Within PBEsol, tetragonal Al3AsP2 in I-4m2 (using the Ga3P2As cell parameters) is found to have a calculated lowest direct band-gap energy E_dir of 1.722 eV.

zinc-blende BP in F-43m (+1.12% shear strain between [110] and [001]) was studied in optB88-vdW, where its calculated lowest direct band-gap energy E_dir equals 3.354 eV. In experiments on BP (F-43m), the smallest direct gap is 4.25 eV (film, photo- and electroreflectance).

wurtzite carborundum (+3% (0001) biaxial strain) was studied in revPBE, where its calculated lowest direct band-gap energy E_dir equals 3.861 eV. Experiment gives unstrained SiC (cubic, F-43m) a smallest direct gap of 6.0 eV (300 K).

Within PBE, InB3N4 in P-43m is found to have a calculated lowest direct band-gap energy E_dir of 3.433 eV.

Within PW91, trigonal GaHSiSr in P3m1 is found to have a calculated lowest direct band-gap energy E_dir of 0.993 eV.

Within HSE06, Ruddlesden-Popper distrontium titanate in I4/mmm is found to have a calculated lowest direct band-gap energy E_dir of 3.614 eV.

Within GW (G₀W₀@PBE), trigonal AlGa2N3 in P3m1 is found to have a calculated lowest direct band-gap energy E_dir of 3.609 eV. In experiments on AlGa2N3 (alloy, P63mc), the band gap is 4.09 eV (film, photoluminescence peak).

Within PBE+D3(BJ), GaAl2PAs2 in I-4m2 is found to have a calculated lowest direct band-gap energy E_dir of 1.407 eV.